First-principles data

We ran AFQMC on the volume (with the RPA's size correction) on trirutile zinc antimonate and found that its bulk modulus by AFQMC is 197.3 GPa, its volume by AFQMC is 11.29 Å³ per atom and its correction by AFQMC to the volume is -0.3 %. In the lab, ZnSb2O6 (P42/mnm) shows a volume of 11.19 Å³/atom (diffraction).